formula, space group, system, theory, result, experiment
Cu4PdNi4, I4/mmm, -, DFT-r2SCAN, plasma frequency ωp 4.08 eV; root mean square (RMS) electron velocity on the Fermi surface 3.22 ×10⁵ m/s; resistivity–mean free path product (ρλ) 11.0 ×10⁻¹⁶ Ω m²; minimum unscreened plasma frequency 4.02 eV; maximum plasma frequency 4.19 eV; ρ × λ (best axis) 10.9 ×10⁻¹⁶ Ω m², -
Mo2ULi2O10, P-1, -, DFT-r2SCAN, cell volume per atom 15 Å^3/atom, volume = 15.17 Å³/atom (diffraction)
CaGeF6, Fm-3m, -, DFT (LDA), average electron effective mass 0.66 m_0, -
Ru3WSc2, Cmmm, -, DFT-r2SCAN, E_form -0.5 eV/atom, -
Au4AgSb, Cmmm, -, DFT-r2SCAN, per-atom electron population of the occupied Sb(5p) states 3.4; Sb 5p-band center vs. EF (occupied states) -4.48 eV, -
C26H37ClO6SSi, P1, -, r2SCAN+rVV10, E_form -0.2 eV/atom, -
AgGdBaSeS2, Cmcm, -, r2SCAN+rVV10, average electron effective mass 0.91 m_0, -
IrY6S5, C2/m, Ir-193 Moessbauer spectrometry, DFT-r2SCAN, chemical isomer shift of Ir relative to iridium metal 3.40 mm/s, -